First-principles data

ZrSi deposited on Si(111) was studied in r²SCAN, where its interface energy equals 0.858 J/m².
Within r2SCAN+rVV10, K3H2Cl [No. 164] is found to have an electron mass (in the ab plane) of 0.66 m_e and an electron mass (along c) of 0.41 m_e.
A neutral Y vacancy in YMn3Al4O12 [Im-3] (Y-rich) was studied in r2SCAN+U, where its change of net moment equals 3 μB.
Within r²SCAN, BaSi6ON8 [No. 44] is found to have an elastic constant (C44) of 74.7 GPa, an elastic constant (C55) of 139 GPa and an elastic constant (C66) of 96.5 GPa.
Within r2SCAN+D4, C4H8N10O8 [P-1] is found to have a volume of 9.5 Å³/atom. In experiments on it, the volume is 9.79 Å³/atom (296 K, diffraction).
cubic ZrO2(110) deposited on MnTiO3(01-12) was studied in r2SCAN+rVV10, where its work of separation equals 2.10 J/m², its shortest distance across equals 1.80 Å and its interface dipole equals -1.16 eV.
α-Sb5O7I was studied in HSEsol, where its formation energy equals -1.23 eV/atom.
K3Cu2CrCl9 [P-3m1] was studied in r2SCAN+U, where its volume equals 22.9 Å³/atom.
ThPuS4 [No. 123] was studied in r²SCAN, where its quadrupole coupling size (S) equals 3.82 MHz and its highest NQR line (S) equals 1.95 MHz.
NbV3Ru2 [Cmmm] was studied in r²SCAN, where its states at the Fermi level per eV per atom of its element (Nb 4d) equals 0.27, its states at the Fermi level per eV per atom of its element (V 3d) equals 0.71 and its states at the Fermi level per eV per atom of its element (Ru 4d) equals 0.26.
Within r²SCAN, Ni2Ga(10-13) [No. 194] (ISPIN = 1) is found to have a work function of 4.67 eV.
Within r2SCAN+U, BaCoNb2O8 [P-1] is found to have a mean Bader charge (Ba) of 1.70 e, a mean Bader charge (Co) of 1.72 e, a mean Bader charge (Nb) of 2.75 e and a mean Bader charge (O) of -1.11 e.
PaIrSi2 [No. 63] was studied in HSE, where its computed band gap equals 0.00 eV.
Within r2SCAN+rVV10, niobium disulfide(0001) [No. 166] is found to have a surface energy of 0.19 J/m2.
Within HSE, MoPt2-type WPt2 is found to have a density of states within about 0.4 eV of the Fermi level of 0.408 states/eV per atom.
Within r2SCAN+rVV10, amorphous Si-Al-O-N (cation ratio Si:Al = 70:30, N/(N+O) = 0.32) (remark: a learned potential made the glass) is found to have a harmonic heat capacity (100 K) of 0.217 J/(g K), a harmonic heat capacity (150 K) of 0.376 J/(g K), a harmonic heat capacity (200 K) of 0.515 J/(g K), a harmonic heat capacity (250 K) of 0.634 J/(g K), a harmonic heat capacity (300 K) of 0.733 J/(g K) and a harmonic heat capacity (400 K) of 0.880 J/(g K).